DFT results

1. AlIrMnO₆ (space group P3̄1c, no. 163): r²SCAN+U isochoric heat capacity (50 K) 10.8 J/(mol K), isochoric heat capacity (100 K) 45.0 J/(mol K), isochoric heat capacity (200 K) 116.1 J/(mol K), isochoric heat capacity (298 K) 160.2 J/(mol K), isochoric heat capacity (600 K) 204.3 J/(mol K), isochoric heat capacity (1000 K) 216.9 J/(mol K)
2. BiC₂Sc₄Si (space group P6̄m2, no. 187): r²SCAN energy above hull 47 meV/atom, cohesive energy 5.50 eV/atom, states at Fermi level 0.30 per eV per atom, unenhanced Sommerfeld coefficient 5.76 mJ/(mol K²), density 5.19 g/cm³, formation energy with spin-orbit coupling -0.702 eV/atom
3. AlRhF6 (space group R-3): PET-OMAD-S (machine-learned potential) mean linear thermal expansion coefficient at 300 K 14.80 10⁻⁶/K, thermal expansion coefficient across the c axis at 300 K 21.23 10⁻⁶/K, thermal expansion coefficient along the c axis at 300 K 1.938 10⁻⁶/K, mean Grüneisen parameter at 300 K 0.695, heat capacity at constant pressure at 300 K 156.72 J/(mol K), entropy at 298.15 K 151.28 J/(mol K)
4. FeHf₂Pb (space group Cmcm, no. 63): PBEsol+DMFT electronic heat capacity coefficient γ 17.020 mJ/(mol K²)
5. MoPtTa₆ (space group I4/mmm, no. 139): r²SCAN energy above hull 46 meV/atom, cohesive energy 7.65 eV/atom, states at Fermi level 0.56 per eV per atom, unenhanced Sommerfeld coefficient 10.56 mJ/(mol K²), density 16.56 g/cm³, formation energy with spin-orbit coupling -0.274 eV/atom
6. In₉Ir₄Y₁₁ (space group Cmmm, no. 65): r²SCAN energy above hull 0.0 meV/atom, cohesive energy 4.75 eV/atom, states at Fermi level 0.51 per eV per atom, unenhanced Sommerfeld coefficient 29.0 mJ/(mol K²), density 7.90 g/cm³, formation energy with spin-orbit coupling -0.768 eV/atom
7. B₂Co₃Mg (space group P6/mmm, no. 191): r²SCAN, harmonic, at constant volume harmonic heat capacity at 298 K by r2SCAN 117.0 J/(mol K)
8. BaCaTe₂ (space group R3̄m, no. 166): PET-OMAD-S (machine-learned potential) lowest optical phonon at the zone centre (negative if imaginary) 84.21 cm⁻¹, mean linear thermal expansion coefficient at 300 K 13.39 10⁻⁶/K, thermal expansion coefficient across the c axis at 300 K 13.04 10⁻⁶/K, thermal expansion coefficient along the c axis at 300 K 14.08 10⁻⁶/K, mean Grüneisen parameter at 300 K 1.220, heat capacity at constant pressure at 300 K 99.08 J/(mol K)
9. Sn2TeAt2 (space group R-3m): r²SCAN+rVV10 isochoric heat capacity (50 K) 91.0 J/(mol K), isochoric heat capacity (100 K) 114.0 J/(mol K), isochoric heat capacity (200 K) 122.0 J/(mol K), isochoric heat capacity (298 K) 123.5 J/(mol K), isochoric heat capacity (600 K) 124.5 J/(mol K), isochoric heat capacity (1000 K) 124.5 J/(mol K)
10. ScSe₅ (space group Cmcm, no. 63): r²SCAN+rVV10 energy above hull 128 meV/atom, cohesive energy 3.65 eV/atom, states at Fermi level 0.22 per eV per atom, unenhanced Sommerfeld coefficient 3.12 mJ/(mol K²), density 4.73 g/cm³
11. amorphous In₀.₉₂Mg₀.₀₈O₁.₄₆: r²SCAN+rVV10 (remark: a learned potential made the glass) vibrational entropy at 300 K 2.67 k_B per atom, zero-point energy 60.2 meV/atom
12. URuGa5 (space group P4/mmm): r²SCAN energy above hull 0.0 meV/atom, cohesive energy 4.14 eV/atom, states at Fermi level 0.54 per eV per atom, unenhanced Sommerfeld coefficient 8.89 mJ/(mol K²), density 9.03 g/cm³, formation energy with spin-orbit coupling -0.442 eV/atom
13. rock-salt ClK (space group Fm3̄m, no. 225): r²SCAN+rVV10 vibrational entropy (50 K) 10.2 J/(mol K), vibrational entropy (100 K) 31.0 J/(mol K), vibrational entropy (200 K) 61.0 J/(mol K), vibrational entropy (298 K) 79.8 J/(mol K), vibrational entropy (600 K) 114.2 J/(mol K), vibrational entropy (1000 K) 139.6 J/(mol K) [measured: standard entropy 82.6 J/(mol K) (298.15 K, evaluated compilation)]
14. Co₄CrZr (space group F4̄3m, no. 216): r²SCAN energy above hull 51 meV/atom, cohesive energy 4.79 eV/atom, states at Fermi level 1.19 per eV per atom, unenhanced Sommerfeld coefficient 16.86 mJ/(mol K²), density 7.97 g/cm³
15. Na₄S₄Sn (space group P4̄2₁c, no. 114): r²SCAN isochoric heat capacity (50 K) 62.1 J/(mol K), isochoric heat capacity (100 K) 136.8 J/(mol K), isochoric heat capacity (200 K) 192.6 J/(mol K), isochoric heat capacity (298 K) 208.8 J/(mol K), isochoric heat capacity (600 K) 220.5 J/(mol K), isochoric heat capacity (1000 K) 223.2 J/(mol K)
16. RuSnZr (space group P4/nmm, no. 129): r²SCAN energy above hull 80 meV/atom, cohesive energy 5.64 eV/atom, states at Fermi level 0.28 per eV per atom, unenhanced Sommerfeld coefficient 1.95 mJ/(mol K²), density 8.43 g/cm³, formation energy with spin-orbit coupling -0.556 eV/atom
17. BeCu₂GeSe₄ (space group I4̄2m, no. 121): a learned potential, harmonic, on a structure that the potential relaxed and DFT didn't ratio of the lowest phonon gap's upper edge to its lower (1 if there is no gap) by a learned potential 1.09, zero-point energy by a learned potential 37.1 meV per atom, vibrational entropy at 298 K by a learned potential 256.8 J/(mol K)
18. Co₄GaNi₃ (space group I4/mmm, no. 139): PBEsol+DMFT electronic heat capacity coefficient γ 109.36 mJ/(mol K²)
19. HfO₈Si₂Ti (space group I4̄m2, no. 119): r²SCAN isochoric heat capacity (50 K) 16 J/(mol K), isochoric heat capacity (100 K) 66 J/(mol K), isochoric heat capacity (200 K) 150 J/(mol K), isochoric heat capacity (298 K) 198 J/(mol K), isochoric heat capacity (600 K) 262 J/(mol K), isochoric heat capacity (1000 K) 284 J/(mol K)
20. BaC₈N₈Pt₂Rb₂ (space group P4/mmm, no. 123): r²SCAN isochoric heat capacity (50 K) 145 J/(mol K), isochoric heat capacity (100 K) 231 J/(mol K), isochoric heat capacity (200 K) 336 J/(mol K), isochoric heat capacity (298 K) 391 J/(mol K), isochoric heat capacity (600 K) 447 J/(mol K), isochoric heat capacity (1000 K) 481 J/(mol K)
21. SbSe₂Y₃ (space group Immm, no. 71): r²SCAN+rVV10 energy above hull 7 meV/atom, cohesive energy 5.37 eV/atom, states at Fermi level 0.42 per eV per atom, unenhanced Sommerfeld coefficient 6.00 mJ/(mol K²), density 5.90 g/cm³, formation energy with spin-orbit coupling -1.830 eV/atom
22. Se₄Ti₁₁ (space group C2/m, no. 12): r²SCAN vibrational entropy (50 K) 20 J/(mol K), vibrational entropy (100 K) 105 J/(mol K), vibrational entropy (200 K) 284 J/(mol K), vibrational entropy (298 K) 416 J/(mol K), vibrational entropy (600 K) 664 J/(mol K), vibrational entropy (1000 K) 854 J/(mol K)
23. P₂TaTi (space group P3̄m1, no. 164): r²SCAN energy above hull 106 meV/atom, cohesive energy 5.92 eV/atom, states at Fermi level 0.67 per eV per atom, unenhanced Sommerfeld coefficient 6.32 mJ/(mol K²), density 7.67 g/cm³, formation energy with spin-orbit coupling -1.063 eV/atom
24. N₃SiTi₄ (space group P6₃/mmc, no. 194): r²SCAN isochoric heat capacity (50 K) 11.2 J/(mol K), isochoric heat capacity (100 K) 51.2 J/(mol K), isochoric heat capacity (200 K) 117.6 J/(mol K), isochoric heat capacity (298 K) 152.0 J/(mol K), isochoric heat capacity (600 K) 185.6 J/(mol K), isochoric heat capacity (1000 K) 194.4 J/(mol K)